Q: What does PET-OMat-S+D3(BJ) (machine-learned potential) give for rhombohedral MgCd3ZnTe5 (R3m)?
A: The average volume per atom is 33.0 Å³/atom.

Task: estimate the DFT-LDA result for trigonal GaInAsSb (P3m1).
Answer: average volume per atom 27.8 Å³/atom

Task: estimate the BLYP result for orthorhombic MgAl2Se4 (Cccm).
Answer: average volume per atom 25.9 Å³/atom

Task: estimate the DFT (r2SCAN) result for tetragonal Pr2MoC2 (P42/mnm).
Answer: average volume per atom 18.0 Å³/atom
When Pr2MoC2 (P42/mnm) is measured, the volume is 17.44 Å³/atom (diffraction).